Simulation summary

formula; space group; method; predicted lowest Ce³⁺ 4f → 5d excitation energy [eV]
Na2Ba5Mg3H18; R-3, #148; r²SCAN+U ΔSCF, scaled to measurement; 2.34
NaBa3TaO6; R-3c, #167; r²SCAN+U ΔSCF, scaled to measurement; 3.08
beta-Ca2SiO4; P21/c, #14; r²SCAN+U ΔSCF, scaled to measurement; 3.46
GdLu2H3O3; Imm2; PBEsol ΔSCF, scaled to measurement; 2.41
Ba2LuHfHO5; P4/mmm, #123; r²SCAN+U ΔSCF, scaled to measurement; 1.94
Sr3P4O13; P-1, #2; r²SCAN+U ΔSCF, scaled to measurement; 4.09
Sr2Mg(BO3)2; C2/m; PBEsol ΔSCF, scaled to measurement; 3.48
Sr3AlO4F; I4/mcm, #140; r²SCAN+U ΔSCF, scaled to measurement; 3.33